DFT (r2SCAN) gives CaO6Sc2Zr (space group R3, rhombohedral) a theoretical band gap of 4.91 eV.
DFT (r2SCAN) gives langbeinite-type Cd2O12Rb2S3 an elastic constant (C11) of 71.0 GPa, an elastic constant (C12) of 20.5 GPa and an elastic constant (C44) of 20.4 GPa.
DFT (r2SCAN) predicts that Y2PtAu3Ga4 (space group P-4m2) has a bulk modulus of 114 GPa.
PET-OMAD-S (machine-learned potential) predicts that As3Ga5In2Sb4 (space group Cm, monoclinic) has a lowest optical phonon at the zone centre (negative if imaginary) of 37.91 cm⁻¹.
DFT (r2SCAN) gives O7STeTh (space group P2_1/c, monoclinic) a field gradient Vzz (S) of 0.69 ×10²¹ V/m², a field gradient's asymmetry (S) of 0.89, a quadrupole coupling size (S) of 1.15 MHz and a highest NQR line (S) of 0.648 MHz.
DFT (r2SCAN) gives CoSi (space group Pnma, orthorhombic) a shear modulus of 135 GPa, a Young's modulus of 329 GPa, a Poisson ratio of 0.22, a density of 6.29 g/cm³, a hydrostatic bulk modulus of 189 GPa and a universal anisotropy index of 0.47. As measured, CoSi (FeSi type, P213) has a density of 6.571 g/cm³ (X-ray). As measured, CoSi (P213) has a bulk modulus of 207 GPa.
r2SCAN+rVV10 predicts that TiAl3(101)/Ge2As2Te5(0001) has a shortest distance across of 2.67 Å and an interface dipole of 0.13 eV.
DFT (r2SCAN) gives CaCuP (space group P6_3/mmc, hexagonal) a nearest neighbours (Cu–P) of 2.32 Å and a nearest neighbours (Ca–Cu) of 3.04 Å.
DFT (r2SCAN) gives IrNiY2 (space group Amm2, orthorhombic) a formation energy of -0.65 eV per atom.
hybrid DFT (HSE06) predicts that Ca2Ga2O5 (space group Pbca) has a theoretical band gap of 4.94 eV.
r2SCAN+rVV10 with HSE06 band edges gives Sm incorporated on the In sublattice in Li2In2SiSe6 (space group Cc) (site 4a at 0.34 0.07 0.01) a zero phonon line (electron capture at charge +1) of 2.20 eV, a relaxation energy (electron capture at charge +1) of 0.78 eV, a mean phonon energy (electron capture at charge +1) of 24 meV, a lower bound on the Huang Rhys factor (electron capture at charge +1) of 32.5, a classical barrier to nonradiative capture (electron capture at charge +1) of 0.64 eV and an emission peak if radiative (electron capture at charge +1) of 1.42 eV.
r2SCAN with HSE06 band edges predicts that the point defect Cr_Er in Bi2ClErO4 (space group P4/mmm, tetragonal) (in the growth that favours it most) has a formation energy with Fermi level in mid gap of 1.58 eV.
WC gives Au8Sn (space group I4/mmm, tetragonal) a density of states within about 0.2 eV of the Fermi level of 0.318 states/eV per atom.
PET-MAD-S 1.6 (machine-learned potential) gives CdSnS2 (space group P63mc) (remark: without LO-TO splitting) a highest zone-center phonon frequency of 307 cm⁻¹.
r2SCAN+rVV10 gives AsCaMgSbSr (space group Cmc2_1, orthorhombic) (at 300 K) a lattice thermal conductivity (a) of 3.8 W/(m K), a lattice thermal conductivity (b) of 2.2 W/(m K) and a lattice thermal conductivity (c) of 2.4 W/(m K).
r2SCAN + SOC predicts that p-type transport in pyrochlore AgO3Sb (remark: The undoped crystal's own electrons and holes change the coefficient by 10 μV/K or more up to 10¹⁸ per cm³ at 600 K and up to 10¹⁹ at 900 K, and the second set's often at heavier doping and lower temperature too. Those values, of which some even have their sign reversed, hang on the gap, and on giving electrons and holes the same relaxation time. r2SCAN usually makes a gap too narrow. HSE06 gives these bands a gap of 2.00 eV; The holes are so heavy that they may hop rather than move in bands, which the calculation assumes) has a Seebeck coefficient at 900 K (doping 1e+18 per cm³) of -404 μV/K, a Seebeck coefficient at 900 K (doping 1e+19 per cm³) of 223 μV/K, a Seebeck coefficient at 900 K (doping 1e+20 per cm³) of 495 μV/K and a Seebeck coefficient at 900 K (doping 1e+21 per cm³) of 305 μV/K.
r2SCAN with HSE06 band edges predicts that the point defect V_O in quartz (O2Si) (space group P3_221, trigonal) (in the growth that favours it most) (remark: further charges may be stable) has a formation energy with Fermi level at valence band top (charge +2) of -3.76 eV, a formation energy with Fermi level at valence band top (charge +1) of -0.67 eV and a formation energy with Fermi level at valence band top (charge 0) of 1.08 eV.
DFT-PBEsol predicts that the point defect V_Ag[0] (site 2 of 2) in Ag4Al3 (space group R3, rhombohedral) (28-atom cell) has a density of states within about 0.4 eV of the Fermi level of 0.309 states/eV per atom.
DFT (r2SCAN) gives Na2O (space group I4_1/amd, tetragonal) a median energy of the optical transitions of 3.772 eV.
DFT (r2SCAN) gives CaRu2Sn2B (space group P4/mmm) a nearest neighbours (Ru–B) of 2.12 Å, a nearest neighbours (Ru–Sn) of 2.68 Å and a nearest neighbours (Ca–B) of 3.07 Å.
DFT (r2SCAN) gives C3S3Ti2V4 (space group C2/c, monoclinic) a net magnetic moment of 0.00 μB per atom.
DFT (r2SCAN) gives Ge4Ti5 (space group Pnma, orthorhombic) a mean on site force constant (Ti) of 164 N/m and a mean on site force constant (Ge) of 173 N/m.
DFT (r2SCAN) predicts that a random alloy of Zr3.75La1.25Si4 (space group P41212) has a mixing energy of 147.7 meV/atom, an interaction parameter of 1.418 eV per shared site, a net spin moment of 0.00 μB/atom, a density of 5.65 g/cm³ and a volume above Vegard's law of -0.9 %.
DFT (r2SCAN) gives Ca4O6Ru (space group R-3c, rhombohedral) a highest mode slope of 4.9 cm-1/GPa, a highest mode Gruneisen parameter of 0.89, a least Gruneisen parameter of modes from 50 cm-1 of 0.75 and a bulk modulus of 117 GPa.